Simulation summary

DFT-r2SCAN run on V2Cr2C3 (C2/m) finished: average volume per atom = 10 Å3/atom
DFT-r2SCAN run on InTe2 (Cmcm) finished: average volume per atom = 32 Å3/atom
DFT-r2SCAN run on Bi4O7 (P-1), (001) plane strained biaxially by -2% finished: average volume per atom = 15 Å3/atom; vs expt.: unstrained Bi4O7 (P-1): volume = 15.47 Å³/atom (diffraction)
DFT-r2SCAN run on Ta4AuAlC2 (P-6m2) finished: average volume per atom = 15 Å3/atom